DFT results

rocksalt zinc monosulfide by DFT-LDA (remark: without LO-TO splitting) => top zone-centre optical mode 118 1/cm [lab value: ZnS (F-43m): highest zone-centre phonon = 277 cm⁻¹ (Raman scattering at room temperature)]
Eu2Co4AsP3 (space group Amm2) by GGA-PBEsol (remark: without LO-TO splitting) => top zone-centre optical mode 382 1/cm
I1 Se1 Y1 (space group Pmmn), biaxially strained by -3% in the (001) plane, cell otherwise fixed by rVV10 (remark: without LO-TO splitting) => top zone-centre optical mode 232 1/cm
Ca1 Ni1 O3 (space group P6₃mc) by r²SCAN+U (remark: has imaginary modes; without LO-TO splitting) => top zone-centre optical mode 709 1/cm
BiAuS2 (space group R-3m) by r²SCAN+rVV10 (remark: without LO-TO splitting) => top zone-centre optical mode 398 1/cm
Al1 N2 Y1 (space group P3m1) by GGA-PBEsol (remark: without LO-TO splitting) => top zone-centre optical mode 705 1/cm
barium zinc fluoride (space group Cmc2₁) by r²SCAN+rVV10 (remark: without LO-TO splitting) => top zone-centre optical mode 496 1/cm
Ba1 P2 Pd2 Sr1 (space group P3̄m1) by GGA-PBEsol (remark: without LO-TO splitting) => top zone-centre optical mode 298 1/cm
Ga1 In1 Li2 O4 (space group I4̄) by MACE-MPA-0 (machine-learned potential) (remark: without LO-TO splitting) => top zone-centre optical mode 611 1/cm
ZrSn2S3Se3 (space group P3m1), +0.75% uniaxial strain along [11-20] by rVV10 (remark: without LO-TO splitting) => top zone-centre optical mode 304 1/cm
TiNb2Mo3 (space group Cmm2), +1.2% biaxial strain in the (100) plane by r2SCAN meta-GGA (remark: without LO-TO splitting) => top zone-centre optical mode 241 1/cm
Ag2 F8 Ge1 (space group C2/m) by r²SCAN+rVV10 (remark: without LO-TO splitting) => top zone-centre optical mode 633 1/cm
N3 Ta2 V1 (space group Cm) by PET-OMAD-S (machine-learned potential) (remark: without LO-TO splitting) => top zone-centre optical mode 655 1/cm
YTiPtPd (space group F-43m) by vdW-DF2 (remark: without LO-TO splitting) => top zone-centre optical mode 174 1/cm
Ba3 In1 O1 (space group Pm3̄m) by LDA+U (remark: without LO-TO splitting) => top zone-centre optical mode 158 1/cm
C1 Ge5 Sn2 (space group Cmm2), biaxially strained by +1.6% in the (100) plane, cell otherwise fixed by GGA-PBEsol (remark: without LO-TO splitting) => top zone-centre optical mode 463 1/cm
zircon-type scandium(III) phosphate (space group I4₁/amd) by r2SCAN meta-GGA (remark: without LO-TO splitting) => top zone-centre optical mode 1081 1/cm
gallium monotelluride (space group C2/m) by r²SCAN+rVV10 (remark: has imaginary modes; without LO-TO splitting) => top zone-centre optical mode 286 1/cm [lab value: GaTe (monoclinic, C2/m): highest zone-centre phonon = 283.8 cm⁻¹ (angle-resolved polarized Raman)]
Al1 Cu1 Se4 Si1 (space group I4̄) by r2SCAN meta-GGA (remark: without LO-TO splitting) => top zone-centre optical mode 417 1/cm
stannic sulfite (space group P2₁/c) by r2SCAN meta-GGA (remark: without LO-TO splitting) => top zone-centre optical mode 1042 1/cm
ordered Mg₀.₁₂₅Zn₀.₈₇₅O (space group P3m1) by r2SCAN meta-GGA (remark: without LO-TO splitting) => top zone-centre optical mode 557 1/cm
ordered Sr₀.₅Ca₀.₅F₂ (space group I4₁/amd) by r2SCAN meta-GGA (remark: without LO-TO splitting) => top zone-centre optical mode 376 1/cm
Cs1 K1 O3 Sn2 (space group C2) by r2SCAN meta-GGA (remark: without LO-TO splitting) => top zone-centre optical mode 668 1/cm
CrB-type ScSi (space group Cmcm), -2% uniaxial strain along [010] by HSE06 hybrid DFT (remark: without LO-TO splitting) => top zone-centre optical mode 409 1/cm
Au3 In3 Sr1 (space group Pmmn) by r2SCAN meta-GGA (remark: without LO-TO splitting) => top zone-centre optical mode 156 1/cm
Ag1 Cu1 In1 Sc1 (space group F4̄3m), -2% biaxial strain parallel to (001) by HSE06 hybrid DFT (remark: without LO-TO splitting) => top zone-centre optical mode 220 1/cm
HfZrBi2S2 (space group Imm2) by PET-MAD-S 1.6 (machine-learned potential) (remark: without LO-TO splitting) => top zone-centre optical mode 286 1/cm
Al1 Ge1 Mo6 (space group Pm3̄) by HISS (remark: without LO-TO splitting) => top zone-centre optical mode 369 1/cm
HoTaO4 (space group C2/c) by r2SCAN meta-GGA (remark: without LO-TO splitting) => top zone-centre optical mode 823 1/cm
Cu1 Pt2 W1 (space group P4/mmm), +1.5% biaxial strain parallel to (100) by HSE06 hybrid DFT (remark: without LO-TO splitting) => top zone-centre optical mode 197 1/cm
O5 Si2 Sr1 (space group Cmce) by r2SCAN meta-GGA (remark: without LO-TO splitting) => top zone-centre optical mode 1124 1/cm
α-divanadium pentoxide by r²SCAN+rVV10 (remark: without LO-TO splitting) => top zone-centre optical mode 1036 1/cm [lab value: highest zone-centre phonon = 992 cm⁻¹ (Raman spectroscopy)]